r2SCAN+rVV10 run on C5H8O3S (P-1) finished: volume = 9.0 Å³ per atom [measured: volume 9.55 Å³/atom (293 K, diffraction)]
r2SCAN+D3(BJ) run on LiO8 (Cm) finished: volume = 10.1 Å³ per atom